* ZnCuIn4O8 (F-43m): MACE-MPA-0 (machine-learned potential) lowest ω_opt(Γ) (< 0 if imaginary) 72.50 cm⁻¹
* Fe2Co2N (P4/mmm): PBE E_form -0.01 eV/atom
* LiMnSb (P4222): a study of an altermagnet's splitting in HSE06 (with r2SCAN+rVV10's k-mesh correction) (remark: from a coarse k-mesh) HSE06-calculated average altermagnetic (AM) splitting of opposite-spin bands 0.037 eV
* Lu2RuCF2 (Immm): r²SCAN E_form -2.19 eV/atom
* 3R-Ta2CS2 (R-3m): r2SCAN+rVV10 interlayer sliding barrier 1.65 meV Å⁻², sliding barrier ΔE_slide (larger value if there are two inequivalent gaps) 1.65 meV Å⁻²
* LiAlTe2 (Cc): DD-r2SCANH with spin-orbit coupling Eg^dir − Eg (DD-r2SCANH) 0.05 eV
* Sr3MgO4 (Pm-3m): SevenNet-l3i5+D3(BJ) (machine-learned potential) volume 15.6 Å³/atom
* CsBrClF (Cm): r²SCAN electronic contribution to the dielectric constant from r2SCAN 2.77
* Ag2MnGaTe4 (P2221): r²SCAN maximum local moment m_max 4.17 μB, net magnetization 0.19 T, magnitude of the spin polarisation P at the Fermi energy 100 %, magnetic energy difference ΔE = E_other − EFM (lowest-energy other order) 13 meV per magnetic atom
* Ge3TeF6 (P1): HSE06 calculated direct band gap 2.54 eV
* NaNCO (R3m), +1% equibiaxial strain in (0001): mBJ hole conductivity effective mass (directional harmonic mean) 3.229 m_e
* ScNiSb (F-43m), constrained to the LuNiSb lattice: PBEsol total magnetic moment per atom 0.00 μB per atom
* HS2O3Cl3 (P1): r2SCAN+rVV10 calculated direct band gap 2.79 eV
* Li4HI3 (Pm-3m): LDA ε∞ (isotropic average) 4.447, n∞ (orientational average) 2.109, ne − no 0.000
* CoNi2 (Immm): r²SCAN theoretical density 9.24 g/cc, energy above the convex hull of competing phases 1 meV atom⁻¹, cohesive energy per atom 4.69 eV/atom, total DOS at the Fermi energy 0.75 per eV per atom
* NbNi4Ga4 (P63/mmc): r²SCAN volume 13.6 Å³/atom
* Sr(OH)Br (C2/m): HSE06 calculated direct band gap 5.75 eV
* Ca6MgPt3 (P63mc): PBE E_form -0.69 eV/atom
* MgPtAl (F-43m): r2SCAN, for the best-conducting or the mean polarisation (remark: above a zero of ε1 at 4.10 eV that is too damped to count) lowest plasmon energy (best-conducting or mean polarization) 7.51 eV
* rock-salt ZrN (Fm-3m), P = 10 GPa: PBE electronic density of states near the Fermi level (within about 0.2 eV) 0.307 states/eV per atom, mean Fermi velocity ⟨vF⟩ 10.90 10⁵ m/s
* NaVWO6 (P-1): at 0 K, the Pockels tensor max. clamped EO coefficient rij 0.00 pm/V, highest ratio of constant-strain n³r to relative permittivity along the field 0.00 pm/V, n³r^S in the optimum orientation 0.0 pm/V
* Na2Cu2Si4O11 (P-1): a test of r2SCAN's magnetic order (no splitting calculated) HSE06-calculated average altermagnetic (AM) splitting of opposite-spin bands 0.000 eV
* WMoSe4 (C2/m), sheet, 2 layers: PET-OMat-S+D3(BJ) (machine-learned potential) cleavage energy Ecl 0.57 J/m2
* LiBiPd2O4 (P4/nmm): r²SCAN volume 13.0 Å³/atom [experiment: volume 13.00 Å³/atom (diffraction)]